Calculated properties

- WRh2Pd4 [C2/m, no. 12]: r²SCAN interband part of Im ε(ω) at a photon energy of 3 eV 20, interband part of Im ε(ω) at a photon energy of 5 eV 5.8
- RbKCdPb [Ama2]: r2SCAN shifted to the HSE06 gap long-wavelength refractive index 3.63, high-frequency dielectric constant 13.2, optical constant n at 589 nm 3.17, long-wavelength Δn 0.875, birefringence at a wavelength of 589 nm 1.582, direct absorption onset at α = 1 μm⁻¹ 0.62 eV
- K2MgPbI6 [Fm-3m, no. 225]: r²SCAN me* 0.28 m_0
- strontium aluminate [Ama2, no. 40], p-type conduction: HSE06+SOC thermopower S with 1e+18 carriers/cm³ at 600 K 782 uV/K, thermopower S with 1e+19 carriers/cm³ at 600 K 583 uV/K, thermopower S with 1e+20 carriers/cm³ at 600 K 386 uV/K, thermopower S with 1e+21 carriers/cm³ at 600 K 193 uV/K
- gallium selenate [R-3, no. 148]: r²SCAN E(VB) − E(VB−1) 0.00 eV
- CsRbCdPb [P2_1/m, no. 11]: r²SCAN volume per atom 45 Å3/atom
- TiNi6Ge [P4/mmm, no. 123]: r²SCAN volume per atom 11 Å3/atom
- CaHf7O15 [P1]: r²SCAN me* 11.00 m_0
- Co4Ga3Ge [P4/mmm], +1% uniaxial strain along [110]: PET-OMat-S (machine-learned potential) lowest zone-center optical phonon frequency (negative if imaginary) 70.06 cm^-1
- Ba2InAsO6 [Fm-3m]: r²SCAN me* 0.16 m_0
- YMoB4(211) surface [Pbam, no. 55], YMoB4-terminated, with YMoB4 beneath: r²SCAN azimuthally averaged tensile surface stress 2.1 N/m
- Cu(001) on La2SiO5(100) (X1 oxyorthosilicate structure): r2SCAN+rVV10 with HSE06 band edges n-type Schottky barrier height 2.43 eV
- KIn2F7 [Cmmm, no. 65]: PBEsol volume per atom 15 Å3/atom; vs measured: KIn2F7 (P21/m): volume = 14.44 Å³/atom (diffraction)
- BiTiNbO6 [P1, no. 1], p-type conduction: r2SCAN+SOC peak relaxation-time-normalized power factor at 300 K 19 ×10¹⁰ W/(m K² s), peak relaxation-time-normalized power factor at 600 K 28 ×10¹⁰ W/(m K² s), peak relaxation-time-normalized power factor at 900 K 32 ×10¹⁰ W/(m K² s)
- Ba3IrC3N3(0001) surface [P6_3/m, no. 176], d_slab = 8.6 Å: PBEsol work function 2.1 eV
- Cu2HgSiTe2Se2 [Fmm2, no. 42]: r2SCAN+rVV10 principal EFG component Vzz at the Cu site 0.84 ×10²¹ V/m², Cu-site field-gradient asymmetry parameter 0.12, Cu NQCC (absolute value) 4.47 MHz, max. NQR freq. (Cu) 2.24 MHz, principal EFG component Vzz at the Si site 0.22 ×10²¹ V/m²
- MnRh6Cu [P4/mmm, no. 123]: r²SCAN number of electrons in occupied 3d states per Mn atom 5.5, occupied Mn 3d band centre relative to EF -2.99 eV, number of electrons in occupied 4d states per Rh atom 8.3, occupied Rh 4d band centre relative to EF -2.79 eV, number of electrons in occupied 3d states per Cu atom 9.7, occupied Cu 3d band centre relative to EF -2.68 eV
- ordered GdNiGe0.5Si0.5 [P-6m2, no. 187]: r²SCAN lowest zone-center optical phonon frequency (negative if imaginary) 73.23 cm^-1
- fluorite cadmium(II) fluoride [Fm-3m, no. 225]: BLYP (remark: without LO-TO splitting) maximum zone-center phonon frequency (no LO-TO splitting) 279 cm^-1; vs measured: highest zone-centre phonon = 315 cm⁻¹ (300 K, Raman scattering)
- V5Sn [Cmmm, no. 65]: HSE06 average DOS within approximately ±0.2 eV of the Fermi level 0.532 states/eV per atom
- Zr4InC2Bi [P-6m2, no. 187]: r²SCAN modulus of rigidity 78.0 GPa, Young's modulus E 194 GPa, lateral contraction ratio ν 0.24, density 7.96 g/cm^3, B 126 GPa, universal anisotropy index A^U 0.00
- SrCa5O6 [C2/m, no. 12], substitutional Cl impurity at the O site (Cl_O), Wyckoff position 8j (0.24, 0.33, 0.75): HSE06 charge-state transition level (+/0) referenced to the VBM 5.16 eV, charge-state transition level (+/0) under the CBM 0.03 eV
- Pmmn Cu3Ge(001) on Pm-3m TiRe(100): r2SCAN+rVV10 ideal work of separation (W_sep) 4.12 J/m2, shortest interfacial contact distance 2.47 angstrom, V_CPD -0.12 eV
- MgGa8 [I4/mmm, no. 139]: r²SCAN average DOS within approximately ±0.4 eV of the Fermi level 0.364 states/eV per atom, highest phonon frequency at q = 0 for the cell used in the calculation 206.3 cm^-1
- CaAuGaO4 [C2/c, no. 15]: r²SCAN volume per atom 12 Å3/atom
- LiAl(CO3)2 [R-3]: r2SCAN+rVV10 ΔHf -2.1 eV atom⁻¹
- MnNbVO6 [Cm], at 300 K: r2SCAN+U κph ∥ a 2.2 W/(m K), lattice thermal conductivity along the b axis 3.3 W/(m K), κph ∥ c 1.9 W/(m K)
- boron subarsenide (B6As): r²SCAN electron density-of-states effective mass 0.92 m_0, effective conduction band density of states (300 K) 2.2e+19 cm⁻³, gap to the next-higher conduction band 0.98 eV, mh 0.73 m_0, density-of-states mass md* for holes 1.1 m_0, valence band effective density of states Nv at 300 K 2.9e+19 cm⁻³
- LaY2Ga6 [P6/mmm, no. 191]: r²SCAN shortest Ga–Ga bond length 2.40 angstrom, Y–Ga nearest-neighbor distance 3.23 angstrom, La–Ga nearest-neighbor distance 3.25 angstrom
- corundum-type gallium(III) oxide, H interstitial (H_i): HSE06 charge-state transition level (+/0) referenced to the VBM 4.60 eV, charge-state transition level (+/0) under the CBM 0.02 eV
- Ca8In3 [P-1], (010) surface, ending in half a plane of Ca2In over Ca: r²SCAN azimuthally averaged tensile surface stress 0.6 N/m
- BaRh6Ga12 [R-3m, no. 166]: r²SCAN worst-axis ρ0λ 29.1 ×10⁻¹⁶ Ω m²